We ran r²SCANh on wurtzite zinc monoxide (+5.4% shear, axes [1-100] and [11-20]) and found that its calculated smallest direct gap is 2.049 eV. In experiments on unstrained ZnO (P63mc), the band gap is 3.37 eV (powder, 10 K, photoluminescence).

We ran r²SCAN with spin–orbit coupling on holes in the valence band of Ba2 O6 Sb1 Tl1 (Fm-3m) (remark: The undoped crystal's own electrons and holes change the coefficient by 10 μV/K or more up to 10¹⁹ per cm³ at 300 K, up to 10²⁰ at 600 K and up to 10²¹ at 900 K, and the second set's often at heavier doping and lower temperature too. Those values, of which some even have their sign reversed, hang on the gap, and on giving electrons and holes the same relaxation time. r2SCAN usually makes a gap too narrow. HSE06 gives these bands a gap of 1.10 eV) and found that its highest power factor normalised by the relaxation time at room temperature is 34 ×10¹⁰ W/(m K² s), its highest power factor normalised by the relaxation time at 600 K is 60 ×10¹⁰ W/(m K² s) and its highest power factor normalised by the relaxation time at 900 K is 64 ×10¹⁰ W/(m K² s).

We ran r²SCAN+rVV10 shifted to the HSE06 gap on LiTcO2F4 (P-421m) and found that its ordinary index n_o at 589 nm (E ⊥ c) is 1.99 and its refractive index for 589 nm light polarised parallel to the c-axis is 1.96.

We ran HSE on Au1 Ca2 Pt1 (Amm2) (remark: without LO-TO splitting) and found that its top zone-centre optical mode is 205 1/cm.